Computed values

We ran r2SCAN on Be₄H₂O₉Si₂ (space group Cmc2₁, no. 36) and found that its phonon entropy S_ph(50 K) is 3 J/(mol K), its phonon entropy S_ph(100 K) is 24 J/(mol K), its phonon entropy S_ph(200 K) is 90 J/(mol K), its phonon entropy S_ph(298 K) is 163 J/(mol K), its phonon entropy S_ph(600 K) is 364 J/(mol K) and its phonon entropy S_ph(1000 K) is 547 J/(mol K). When it is measured, the standard entropy is 172 J/(mol K) (298.15 K, quasi-adiabatic calorimetry). When GeP₄SiZn₂ (space group I-4, no. 82) is calculated with r2SCAN, the phonon entropy S_ph(50 K) is 14.4 J/(mol K), the phonon entropy S_ph(100 K) is 53.6 J/(mol K), the phonon entropy S_ph(200 K) is 132.8 J/(mol K), the phonon entropy S_ph(298 K) is 196.0 J/(mol K), the phonon entropy S_ph(600 K) is 323.2 J/(mol K) and the phonon entropy S_ph(1000 K) is 423.2 J/(mol K). When D022 Ni₃Ta (space group I4/mmm, no. 139) is calculated with r2SCAN, the phonon entropy S_ph(50 K) is 6.4 J/(mol K), the phonon entropy S_ph(100 K) is 32.0 J/(mol K), the phonon entropy S_ph(200 K) is 82.4 J/(mol K), the phonon entropy S_ph(298 K) is 118.0 J/(mol K), the phonon entropy S_ph(600 K) is 185.2 J/(mol K) and the phonon entropy S_ph(1000 K) is 235.6 J/(mol K). When F₅KPd₂ (space group Pnma, no. 62) is calculated with r2SCAN, the phonon entropy S_ph(50 K) is 29.6 J/(mol K), the phonon entropy S_ph(100 K) is 82.4 J/(mol K), the phonon entropy S_ph(200 K) is 171.2 J/(mol K), the phonon entropy S_ph(298 K) is 236.8 J/(mol K), the phonon entropy S_ph(600 K) is 366.4 J/(mol K) and the phonon entropy S_ph(1000 K) is 466.4 J/(mol K).